We ran r²SCAN+rVV10 on rhombohedral Ca₂HfP₂Br₂ (R-3m, No. 166) and found that its total magnetic moment per atom is 0.00 Bohr magnetons per atom.
When tetragonal ScCuH (scandium copper hydride) (P4/nmm, No. 129) is calculated with PBEsol, the calculated electronic band gap is 0.00 eV.
When K2NiF4-type Sr₂MnO₄ is calculated with r²SCAN+U, the E_f is -2.74 eV/atom.
We ran r²SCAN+rVV10 on tetragonal Ta₃CoTe (tantalum cobalt telluride) (P4/nmm, No. 129) (remark: the magnetic order is undecided) and found that its largest atomic magnetic moment is 1.74 Bohr magnetons, its net magnetization is 0.24 T, its magnitude of the spin polarisation P at the Fermi energy is 9 % and its FM stabilisation energy against the most favourable competing order is 2 meV per magnetic atom.
We ran r²SCAN+rVV10 on cubic potassium manganese trichloride (KMnCl₃) (Pm-3m, No. 221) and found that its E_f is -1.94 eV/atom. In the lab, KMnCl3 (phase not stated) shows a formation enthalpy of -223.4 kcal/mol (298 K, solution calorimetry).
We ran a constant relaxation time in r²SCAN on triclinic Hg₅O₂ (mercury oxide) (P-1, No. 2) (temperature: 600) and found that its Seebeck coefficient S at 600 K and zero doping is -30 μV K⁻¹.
When trigonal Mg₃CdZn₂O₆ (magnesium cadmium zinc oxide) (P3m1, No. 156) is calculated with PBE (remark: without LO-TO splitting), the highest Γ-point phonon frequency is 617 cm⁻¹.
We ran r²SCAN+rVV10 on tetragonal Cs₄RbAu₂Cl₃ (cesium rubidium gold chloride) (P4/mmm, No. 123) and found that its mean atomic volume is 34.4 Å3/atom.
When monoclinic Cs₄Pb₃F₁₀ (cesium lead fluoride) (Pc, No. 7) is calculated with r²SCAN, of the electrons alone, at long wavelengths, the n is 1.628 and the birefringence is 0.019.
When Zr5Ag4 (I4/mmm) is calculated with r²SCAN, the width of the spectral range with hyperbolic behavior is 0.00 eV, the CIELAB chroma C*ab is 2, the lightness L* is 79, the a* is 0.00, the color coordinate b* is -2 and the minimum principal-axis plasma energy ħω_p,min is 2.87 eV.
We ran PET-MAD-S 1.6 (machine-learned potential) on bcc vanadium metal (+1% biaxial strain in the (001) plane) and found that its mean atomic volume is 13.6 Å3/atom. In the lab, unstrained V (Im-3m) shows a volume of 13.83 Å³/atom (diffraction).
We ran r²SCAN+U+rVV10 on rhombohedral ATH (Al(OH)₃) (R3c, No. 161) and found that its total magnetic moment per atom is 0.00 Bohr magnetons per atom.
When hexagonal Ru₃Cu intermetallic (P-6m2, No. 187) is calculated with r²SCAN, the lowest optical-branch frequency at the BZ center (negative for an imaginary mode) is 100.9 cm⁻¹, the basal-plane resistivity due to electron-phonon scattering at 300 K is 9.069 micro-ohm cm, the c-axis resistivity due to electron-phonon scattering at 300 K is 14.29 micro-ohm cm, the electron-phonon coupling parameter is 0.390 and the 300 K electron mean free path is 7.045 nm.
We ran HSE06@PBE on cubic boron nitride (BN) (F-43m, No. 216) (-1.5% biaxial strain in the (001) plane) and found that its calculated electronic band gap is 5.67 eV. As measured, unstrained BN (cubic, F-43m) has a band gap of 6.0 eV.
We ran r²SCAN on monoclinic Ga₅O₆ (gallium oxide) (P2₁/m, No. 11) and found that its ρ_calc is 5.55 g cm⁻³, its cohesive energy of the solid is 4.62 eV/atom and its electronic density of states at the Fermi level N(EF) is 0.068 per eV per atom.
We ran LDA on a nanosheet of α-germanium(II) selenide (1 layer) and found that its cleaving energy is 0.41 J m⁻².